Computed values

formula; symmetry; system; functional; remark; result; lab value
chalcopyrite CuGaS2; I-42d; -2% uniaxial strain along [110]; SCAN0; -; theoretical direct band gap 3.125 eV; unstrained CuGaS2 (I-42d): band gap 2.4 eV
strontium manganese niobium oxide (Sr2MnNbO6); I4/m, #87; -; r2SCAN+U shifted to the HSE06 gap; -; "refractive index perpendicular to the c axis at 589 nm 2.34; refractive index at 589 nm for light polarized along c 2.24"; -
Ni-In-Bi compound NiInBi; F-43m, #216; -; DFT-r2SCAN; metallic, and in good metals electrons carry most of the heat; "Pugh ratio (K/G) 2.77; speed of sound (longitudinal) 3.52 km/s; transverse acoustic velocity 1.74 km/s; average speed of sound 1.95 km/s; Debye temperature θD 209 K; minimum lattice thermal conductivity κ_min 0.50 W/(m·K)"; -
strontium selenite; P21/c, #14; Sr-site La (La_Sr), growth conditions most conducive to defect formation; r2SCAN+rVV10 with HSE06 band edges; -; formation energy for EF in the middle of the band gap 1.06 eV; -
titanium scandium nitride (Ti2ScN); P63/mmc, #194; -; DFT-PBEsol; -; E_f -0.99 eV atom⁻¹; -
scandium indium aluminum nitride (ScInAl2N4); P-4m2, #115; -; PET-MAD-S 1.6 (machine-learned potential); -; "min. optical phonon freq. at Γ (imag. as negative) 127.9 cm-1; lattice thermal conductivity (κxx + κyy + κzz)/3 at 300 K 70.03 W/(m·K); phonon thermal conductivity κph in the plane normal to c at 300 K 88.44 W/(m·K); lattice thermal conductivity parallel to c (300 K) 33.21 W/(m·K); mean phonon thermal conductivity κph at 300 K, excluding phonon-isotope scattering 70.32 W/(m·K)"; -
AlB2-type chromium diboride; -; shear strain of +2.25% between the [1-100] and [11-20] directions; DFT (LDA); -; "electronic density of states near the Fermi level (within about 0.2 eV) 0.830 states/eV per atom; average electron speed at the Fermi level 2.940 10⁵ m/s; maximum spin magnetic moment on a single atom 0.000 μB; strain-induced change in total energy 2.347 meV atom⁻¹; tangential stress 4.591 GPa; spin polarization P close to the Fermi level 48.74 %"; CrB2 (P6/mmm): ordered moment 0.5 μB (for Cr, in a cycloidal order, by neutron scattering, on a very thin sample)
AlFe2YSr2O7; Ima2, #46; -; r2SCAN+U; -; "principal component of the electric field gradient at the iron site -9.35 ×10²¹ V/m²; asymmetry parameter η of the Fe EFG tensor 0.36; principal component of the electric field gradient at the aluminum site -2.68 ×10²¹ V/m²; asymmetry parameter η of the Al EFG tensor 0.22; magnitude of the Al quadrupole coupling constant 9.50 MHz; highest pure quadrupole resonance frequency of aluminum 2.82 MHz"; -